Simulation summary

## ZrTi2Ni2Pd2As4 (Pm)
r2SCAN meta-GGA results
shear modulus: 59.1 GPa
Young's modulus of elasticity: 156 GPa
lateral contraction ratio ν: 0.32
ρ_calc: 7.60 g/cm^3
modulus of hydrostatic compression: 140 GPa
elastic anisotropy index Aᵁ: 0.17

## a-Fe₅₆B₂₄Y₂₀
r2SCAN meta-GGA results
remark: a learned potential made the glass
constant-volume specific heat (harmonic approximation, 500 K): 0.455 J/g·K
constant-volume specific heat (harmonic approximation, 600 K): 0.463 J/g·K

## Br₄CaEu (No. 10)
HSE06 hybrid DFT results
calculated band gap: 3.34 eV

## fcc rhodium monohydride, (110) surface plane, outermost layer half a layer of RhH, subsurface RhH
r2SCAN meta-GGA results
average surface stress (fxx + fyy)/2 (positive in tension): 2.1 N/m

## hexagonal lanthanum trihydroxide
r2SCAN shifted to the HSE06 gap results
direct absorption onset at α = 1 μm⁻¹: 5.46 eV
calculated absorption onset energy minus bandgap: 0.06 eV
direct absorption onset at α = 10 μm⁻¹: 6.81 eV
direct absorption coefficient at 589 nm: 0.00 per μm
limiting efficiency of a 0.5-micrometre-thick solar cell based on the direct absorption spectrum: 0.0 %

## matlockite-type barium hydride bromide
r2SCAN+rVV10 results
cell volume per atom: 24.9 Å³ per atom
observed: volume 25.79 Å³/atom (diffraction)

## ordered HgGe₀.₅Si₀.₅As₂ (No. 82)
r2SCAN meta-GGA results
cell volume per atom: 24.7 Å³ per atom

## MnCrCl6 (C2)
r2SCAN+U+rVV10 shifted to the HSE06 gap results
calculated absorption onset energy minus bandgap: 0.11 eV
direct absorption onset at α = 10 μm⁻¹: 2.38 eV
direct absorption coefficient at 589 nm: 0.33 per μm
limiting efficiency of a 0.5-micrometre-thick solar cell based on the direct absorption spectrum: 18.4 %

## Cs2Cd3ScF12 (R-3m)
r2SCAN meta-GGA results
mean-field estimate of the ordering temperature: 151 K
Weiss constant θ: 150 K

## Au₄Ge₄La₃ (No. 71)
r2SCAN meta-GGA results
Fermi-level DOS projected onto La 5d orbitals (per eV per La atom): 0.58
Fermi-level DOS projected onto La 4f orbitals (per eV per La atom): 0.066
Fermi-level DOS projected onto Au 5d orbitals (per eV per Au atom): 0.084
Fermi-level DOS projected onto Ge 4s orbitals (per eV per Ge atom): 0.016
Fermi-level DOS projected onto Ge 4p orbitals (per eV per Ge atom): 0.24

## AsClO₂V (No. 11)
r2SCAN+U results
number of electrons in occupied 3d states per V atom: 3.5
mean energy of the filled vanadium 3d states measured from the valence band edge: -0.89 eV
number of electrons in occupied 4s states per As atom: 1.5
mean energy of the filled arsenic 4s states measured from the valence band edge: -8.42 eV
number of electrons in occupied 4p states per As atom: 1.7
mean energy of the filled arsenic 4p states measured from the valence band edge: -5.19 eV

## Co₃Ge₃Pd₂ (No. 156)
PBEsol+DMFT results
highest long-lived on-site d-electron moment in the paramagnetic (PM) phase: 0.682 μB
instantaneous d-shell moment (maximum over sites): 1.550 μB
quasiparticle mass renormalisation: 1.991

## Cmcm LaRh(010) on Pnnm InS(100)
r2SCAN+rVV10 results
shortest interatomic distance across the interface: 2.37 angstrom
interface dipole Δ: -2.57 eV

## Ca₂Rh₄Sb₃Zn (No. 115)
r2SCAN meta-GGA results
reflectance at 450 nm: 48 %
reflectance at 550 nm: 53 %
reflectance at 633 nm: 56 %
reflectance at 650 nm: 58 %

## AuMgRbS₂ (No. 67)
r2SCAN+rVV10 results
Vzz at the Rb nucleus: 1.87 ×10²¹ V/m²
rubidium electric field gradient (EFG) asymmetry parameter: 0.15
absolute value of the nuclear quadrupole coupling constant of rubidium: 6.04 MHz
highest Rb NQR frequency: 3.03 MHz
Vzz at the Mg nucleus: 1.49 ×10²¹ V/m²
magnesium electric field gradient (EFG) asymmetry parameter: 0.03

## Au₃InSb₂ (No. 139)
r2SCAN meta-GGA results
bulk modulus B: 79 GPa

## Cs₂PtCl₄ (cesium tetrachloroplatinate(II)) (No. 123), substitutional Ga impurity at the Pt site, 1 out of 4
HSE06 hybrid DFT results
calculated widest DOS gap near the Fermi level EF: 1.622 eV
calculated electronic gap between occupied and empty levels: 1.273 eV
total spin moment per cell: 1 μB
max. atomic spin moment ms: 0.325 μB

## C₂H₆NaO₃PSe (No. 14)
r2SCAN+rVV10 results
bulk modulus B: 10 GPa

## HfMo₅ (No. 123)
r2SCAN meta-GGA results
ab-plane electron-phonon resistivity at room temperature: 5.757 μΩ·cm
e-ph resistivity at room temperature (I ∥ c): 8.576 μΩ·cm
e-ph coupling constant: 0.238
electronic mean free path ℓ at room temperature: 16.28 nm

## Al (111) deposited on CdCl₂ (0001)
r2SCAN+rVV10 results
remark: this method failed a lab check: work of separation
separation work: 0.230 J m-2

## La₄PtRh (No. 15)
r2SCAN meta-GGA results
number of electrons in occupied 5d states per Pt atom: 8.8
Pt 5d-band center vs. EF (occupied states): -3.81 eV

## HfPdAs (P-62m)
r2SCAN meta-GGA results
number of electrons in occupied 4p states per As atom: 3.7
As 4p-band center vs. EF (occupied states): -5.09 eV

## HfZrZn4 (F-43m)
r2SCAN meta-GGA results
formation energy from the elements: -0.33 eV atom⁻¹

## La₃O₆Y (No. 148), antisite La on the Y sublattice, site multiplicity 3, Wyckoff letter b, coordinates 0, 0, 0.5
DD-RSH-CAM results
(-1/0) CTL above the VBM: 5.99 eV
(-1/0) CTL below the CBM: 0.71 eV
(-2/-1) CTL above the VBM: 6.37 eV
(-2/-1) CTL below the CBM: 0.33 eV